Computed values

1. Rb₂Sr(TeO₃)₂ (R3̄m): DFT-HSE06 calculated energy gap 4.8 eV
2. CaHfN₂ (R3̄m): GLLB-SC calculated energy gap 2.0 eV
3. olivine-type BeAl₂O₄: r2SCAN0 calculated energy gap 9.9 eV; vs measured: band gap 9.0 eV (chrysoberyl, single crystal)
4. Ni₄BC (P6̄m2), 1:1 superlattice: DFT (LDA) calculated energy gap 0.0 eV
5. In2Po5 (C2/m): rVV10 calculated energy gap 0.0 eV
6. La₂YBi₂ (P4/mbm): r2SCAN+rVV10 calculated energy gap 0.0 eV
7. Na2AlI3 (Immm): WC calculated energy gap 1.7 eV
8. (110)-oriented KNa₂Sb surface (Fm3̄m), 8.2 Å thick film: DFT-HSE06 calculated energy gap 0.7 eV; vs measured: KNa2Sb (cubic, Fm-3m): band gap 1.0 eV (p-type photocathode)
9. CdBe2Se3 (Cmc21): DFT-HSE06 calculated energy gap 3.4 eV
10. Ba₂ZrTaS₆ (P2₁/c): DFT-r2SCAN calculated energy gap 0.0 eV
11. Na₄CdPt₃O₈ (C2/m): DFT-r2SCAN calculated energy gap 1.3 eV
12. BiSnSbO6 (P-31c): DFT-r2SCAN calculated energy gap 2.8 eV; vs measured: BiSnSbO6 (cubic pyrochlore, Fd-3m): band gap 2.83 eV (powder, UV-vis diffuse reflectance)
13. TlCrGe2Br8 (P-3): DFT-HSE06 calculated energy gap 2.4 eV
14. AlBO₃ (P2₁/c): DFT-HSE06 calculated energy gap 8.3 eV
15. CsTl2AlF6 (R-3m): DFT-r2SCAN calculated energy gap 5.0 eV
16. Rb2O2 (Immm): DFT-HSE06 calculated energy gap 3.4 eV
17. NbRh₂Cu (P4/mmm): DFT-PBEsol calculated energy gap 0.0 eV
18. TaTiSi (Cmcm): DFT-HSE06 calculated energy gap 0.0 eV
19. wurtzite BeO (P6₃mc), under biaxial strain of -2% in the (101̄0) plane: LDA (VWN) calculated energy gap 7.9 eV; vs measured: unstrained BeO (P63mc): band gap 10.6 eV
20. Cs₂AgSbCl₆ double perovskite (Fm3̄m): DFT-HSE06 calculated energy gap 2.3 eV
21. Au₄InSb₃ (Cmmm), under biaxial strain of -1.5% in the (010) plane: DFT-r2SCAN calculated energy gap 0.0 eV
22. CdI2-type SnSe₂, under biaxial strain of -0.75% in the (101̄0) plane: MS-PBEl calculated energy gap 0.9 eV; vs measured: unstrained SnSe2 (1T layered hexagonal (trigonal), P-3m1): band gap 1.0 eV (optical absorption)
23. HfV₂SnS₈ (P2/m), keeping the TiV₂SnS₈ lattice: HISS calculated energy gap 0.0 eV
24. RbAuTe₂ (P4/mbm): DFT-HSE06 calculated energy gap 1.3 eV
25. FrRbO₄ (C2/m): HSEsol calculated energy gap 0.0 eV
26. K4HgP2 (R-3m), (11-20) surface, 11.2 Å film: DFT-PBEsol calculated energy gap 0.7 eV
27. melilite-type Eu₂Be₂SiO₇: DFT-HSE06 calculated energy gap 3.3 eV
28. W₂Mo₅Co (Pmmm): HISS calculated energy gap 0.0 eV
29. YPd₃Ag₂ (Cmmm): DFT-r2SCAN calculated energy gap 0.0 eV
30. Cd₂AuAlS₄ (I4̄2m): DD-RSH-CAM with spin-orbit coupling calculated energy gap 2.3 eV
31. Rh₃Pt₄Cu₂ (C2/m): DFT-r2SCAN calculated energy gap 0.0 eV
32. La₄ZnCd₂HgSi₄ (C2): WC calculated energy gap 0.0 eV